According to r2SCAN with the coupling to phonons, Ti3AlC2 (titanium aluminum carbide 312) (P63/mmc) has an electronic heat capacity coefficient γ_el (r2SCAN functional) of 5.17 mJ/(mol K²). Measurements on it find a Sommerfeld coefficient of 4.5 mJ/(mol K²) (MAX phase, low-temperature heat capacity).
According to r2SCAN with the coupling to phonons, YB2C2 (P4/mbm) has an electronic heat capacity coefficient γ_el (r2SCAN functional) of 3.16 mJ/(mol K²). Experimentally, YB2C2 (P4/mbm) has a Sommerfeld coefficient of 3.15 mJ/(mol K²) (below 1.6 K, by heat capacity, on a textured polycrystal).
According to r2SCAN with the coupling to phonons, rock-salt zirconium carbide (Fm-3m) has an electronic heat capacity coefficient γ_el (r2SCAN functional) of 0.73 mJ/(mol K²). In experiments on it, the Sommerfeld coefficient is 0.75 mJ/(mol K²) (nearly stoichiometric, composition closest to 1:1).